DFT results

formula	symmetry	case	functional	remark	result	expt.
ordered In0.75Al0.25P	P3m1, #156	in the Ga3AlP4 lattice	HSE06	-	theoretical electronic band gap 1.8 eV	In0.75Al0.25P (alloy, P63mc): band gap = 2.05 eV (nanostructure, 300 K, cathodoluminescence)
gamma-GaSe	R3m, #160	two-dimensional crystal, 2-layer-thick film	r2SCAN+D3(BJ)	-	surface ionisation energy 5.8 eV	GaSe (P-6m2): surface ionisation energy = 5.4 eV (ultraviolet photoemission in ultrahigh vacuum)
Ca3CdPb2	Cmmm	no spin	r²SCAN	-	D_calc 6.16 g cm⁻³; cohesion energy 2.75 eV per atom; Fermi-level density of states 0.37 per eV per atom	-
CsPt2P2	C2/m, #12	(11-1)-oriented surface	r²SCAN	-	surface energy σ 0.4 J/m²	-
AgSbI4	P2/m, #10	-	r2SCAN+rVV10, averaged at 300 K	-	mean hole effective mass mh* 1.27 mₑ	-
TaSi3C4	P3m1, #156	-	GFN1-xTB (tight binding)	-	theoretical electronic band gap 0.0 eV	-
EuMgF4	Cmc21	-	r2SCAN+rVV10	the magnetic order is undecided	net magnetization 1.2 μ_B/atom	-
Sr2ZnP2	Cmc21	-	LAK	-	E_f -1.1 eV per atom	-
zinc-blende ZnS	F-43m	-1.5% uniaxial strain along [001]	TASK	-	electron band mass 0.24 mₑ	unstrained ZnS (zincblende, F-43m): electron mass = 0.34 m_e (average mass at zone centre)
theta-TaN	P-6m2, #187	-	PET-OMat-S (machine-learned potential)	-	volume 11 A^3/atom	volume = 10.78 Å³/atom (diffraction)
2D layered perovskite Cs3Sb2I9	-	-	r2SCAN+rVV10	-	electron band mass 0.28 mₑ	-
CuHgS2	I-42d, #122	-	r²SCAN	-	net magnetization 0.0 μ_B/atom	-
Ba2PbSnO6	Fm-3m, #225	-	MACE-MPA-0 (machine-learned potential)	-	polycrystalline longitudinal elastic wave velocity vl 5.306 km/s; transverse wave speed cT in a polycrystalline solid 3.006 km/s; elastic-constant Debye temperature TD 399.0 K	-
DyMg5CuAg3	P4mm, #99	-	r²SCAN	4f moments left out	net magnetization 0.0 μ_B/atom	-
CsInO	R3m	-	r2SCAN+rVV10	-	volume 24 A^3/atom	-
LuAuIn	P-62m, #189	-	r²SCAN	-	D_calc 12.37 g cm⁻³; energy relative to competing phases -59 meV/atom; cohesion energy 4.18 eV per atom; Fermi-level density of states 0.30 per eV per atom	-
LaIrAs	P213	-	r2SCAN+rVV10	-	E_f -1.1 eV per atom	-
KMgCl3	Pm-3m, #221	-	r²SCAN	-	net magnetization 0.0 μ_B/atom	-
BaRe2P2	I4/mmm, #139	wavelength: 532, thickness: 10	GGA-PBEsol	-	CIE 1976 a,b chroma 13; planar-surface αs 47 %; daylight transmittance at a film thickness of 10 nm 37 %; spectral width of the hyperbolic region 0.41 eV; polarization-dependent reflectance difference (532 nm) 3 points	-
CaCuSb	P63/mmc, #194	-	r2SCAN+rVV10	-	D_calc 5.43 g cm⁻³; energy relative to competing phases -58 meV/atom; cohesion energy 3.83 eV per atom; Fermi-level density of states 0.03 per eV per atom	-
CaInAl	P63mc, #186	-	r²SCAN	-	spectral width of the hyperbolic region 0.00 eV; CIE 1976 a,b chroma 5; lightness in CIE L*a*b* colour space 85; CIELAB red–green component 1; b* (yellowness/blueness) 5; lowest plasma energy Ep over electric-field directions 1.63 eV	-
CaGaSi	P-6m2	-	GGA-PBEsol	-	net magnetization 0.0 μ_B/atom	-
TiAg2In	Fm-3m, #225	-	PET-OMAD-S (machine-learned potential)	-	Hill shear modulus 23.41 GPa; aggregate Young's modulus Y (VRH) 65.52 GPa; single-crystal elastic constant C11 111.7 GPa; single-crystal elastic constant C12 107.1 GPa; single-crystal elastic constant C44 67.36 GPa; VRH Poisson's ratio 0.400	-
RbAu(IO3)4	C2, #5	-	r²SCAN	-	net magnetization 0.0 μ_B/atom	-
TcMn3Sb2	P-4m2, #115	-	r²SCAN	-	D_calc 7.75 g cm⁻³; cohesion energy 3.67 eV per atom; Fermi-level density of states 0.597 per eV per atom	-
Mg2Ru5Sn3	C2/m	compare: mixture	LDA	-	V0 (LDA) 15.20 A^3/atom; E_f (LDA) -0.123 eV per atom	-
PtCdBi	F-43m, #216	-	r²SCAN	-	net magnetization 0.0 μ_B/atom	-
TiO(SO4)	C2/c, #15	(11-1)-oriented surface	r2SCAN+rVV10	-	surface energy σ 0.6 J/m²	-
L12 Pt3Y	Pm-3m	-	GGA-PBE	-	volume 18 A^3/atom	volume = 16.84 Å³/atom (diffraction)
Y5Bi3	P63/mcm	-	r²SCAN	the magnetic order is undecided	highest magnetic moment on any atom 0.28 μB; spontaneous magnetization 0.06 T; abs(P(EF)) 11 %; energy gain of the FM state over the most stable alternative spin configuration 3 meV per magnetic atom	-
Ba2ZrSnO6	P4/mmm, #123	(001) plane strained biaxially by -2.4%	GGA-PBEsol	doubtful	hole effective mass mh* harmonically averaged over directions 1.415 mₑ	-
Nb4Tc3Pd	Im-3m	-	r2SCAN+rVV10	-	spectral width of the hyperbolic region 0.00 eV; CIE 1976 a,b chroma 4; lightness in CIE L*a*b* colour space 83; CIELAB red–green component -2; b* (yellowness/blueness) 3; lowest plasma energy Ep over electric-field directions 5.29 eV	-